Simulation summary

diamond cubic Si, substitutional bismuth next to substitutional selenium by DFT-HSE06 => trap level Et − Ev (1+/0) 1.01 eV, trap depth Ec − Et (1+/0) 0.13 eV
Zn4SeS3(1 1 0) slab (#215) by DFT-r2SCAN => surface energy γ 0.51 J m⁻²
WCu5 (#189) by DFT (LDA) (remark: doubtful: it includes the strain energy of another functional's geometry) => heat of formation 0.28 eV per atom
InCrO2 (#166), +1.5% biaxial strain in the (11-20) plane by MACE-MPA-0 (machine-learned potential) => lowest q = 0 optical phonon frequency ν_opt (minus sign if imaginary) -46.16 cm⁻¹
Ag2MgSiS4 (#82) by DFT-r2SCAN => mass-specific isochoric heat capacity at 298 K 0.443 J/g·K
Mg2In3Sn (#69) by DFT-r2SCAN => closest In–In contact distance 3.05 Å, dNN(Mg–Sn) 3.08 Å, dNN(Mg–In) 3.10 Å
Ba3Ir4Zn2 (#12) by DFT-r2SCAN => d ln M/d ln V 4.15, bulk modulus 76.6 GPa
TiVRuSn (#216) by DFT-r2SCAN => magnetization M 0.75 μB per atom
Li4SrIn4Ge4 (P-3m1), (0001) surface by DFT-r2SCAN => surface energy γ 0.50 J m⁻²
MgYNi2Bi2 (#164) by DFT-r2SCAN (remark: without LO-TO splitting) => highest optical phonon frequency at Γ 239 cm⁻¹
CaLaPTe (#160) by r2SCAN+rVV10 => second-order elastic constant C11 102 GPa, second-order elastic constant C12 30.4 GPa, second-order elastic constant C13 36.6 GPa, second-order elastic constant C33 87.5 GPa, second-order elastic constant C44 41.1 GPa, second-order elastic constant C14 11.2 GPa
double perovskite Sr2DyNbO6, substitutional europium on the dysprosium site by r2SCAN with HSE06 band edges (remark: 4f levels left out) => trap level Et − Ev (2+/1+) 0.84 eV, trap depth Ec − Et (2+/1+) 4.03 eV, trap level Et − Ev (1+/0) 1.30 eV, trap depth Ec − Et (1+/0) 3.57 eV, trap level Et − Ev (0/1−) 3.70 eV, trap depth Ec − Et (0/1−) 1.17 eV
monoclinic As2Se3 (P21/c) by r2SCAN+D3(BJ) => unit-cell edge length a 4.340 Å, unit cell dimension b 9.997 Å, unit cell dimension c 12.79 Å, ρ_calc 4.907 g/cc, average nearest-neighbor distance ⟨dNN⟩ 2.406 Å, conventional unit cell angle β 109.3 degrees [experimental value: a = 4.3, b = 9.94, c = 12.906 Å (X-ray diffraction, on the paper's own axes), density 4.85 g/cm³ (monoclinic, single crystal, 293 K)]
Mg2FeTaO6 (#146), at 300 K by r2SCAN+U => lattice thermal conductivity along the a axis within a single 100 nm grain 4.4 W/m·K, grain-interior phonon thermal conductivity parallel to b at 100 nm grain size 4.4 W/m·K, intragranular κ_lat along the c axis (grain size 100 nm) 4.2 W/m·K
CsV3O8 (P21/m), at 300 K by DFT-r2SCAN => frequency at 50% cumulative lattice thermal conductivity 47 cm⁻¹, frequency at 90% cumulative lattice thermal conductivity 337 cm⁻¹
CsPb2CrBr8 (#2) by r2SCAN+U+rVV10 => heat of formation -1.21 eV per atom